Reported measurements

According to lab measurements, Ca3MnH12S2O17 (P-62c, Z = 2, 293 K, diffraction) has a unit cell volume of 683 Å³. According to lab measurements, Cs3Sb5O14 (Pbam, 88 atoms per cell, diffraction) has a unit cell volume of 1440 Å³. In the laboratory, KNaThF6 (P-3, 18 atoms per cell, diffraction) shows a unit cell volume of 272 Å³. According to lab measurements, CeCo3B2 (P6/mmm, 6 atoms per cell, diffraction) has a unit cell volume of 67 Å³. According to lab measurements, SnH12C6N2Cl4O2 (P-1, 54 atoms per cell, 120 K, diffraction) has a unit cell volume of 666 Å³. According to lab measurements, C3S8 (P-1, 22 atoms per cell, diffraction) has a unit cell volume of 462 Å³. In the laboratory, NdRh3B2 (CeCo3B2 type, P6/mmm, 6 atoms per cell) shows a unit cell volume of 80 Å³. In the laboratory, PBr2N (Pnma, 48 atoms per cell, diffraction) shows a unit cell volume of 1280 Å³. According to lab measurements, Th6Mn23 (Fm-3m, Z = 4, diffraction) has a unit cell volume of 1960 Å³. In the laboratory, ThInAu2 (Fm-3m, Z = 4, diffraction) shows a unit cell volume of 353 Å³. In the laboratory, C10H8N2O2S (P-1, Z = 2, 100 K, diffraction) shows a unit cell volume of 485 Å³. According to lab measurements, ThCo2Si2 (I4/mmm, 10 atoms per cell, diffraction) has a unit cell volume of 157 Å³.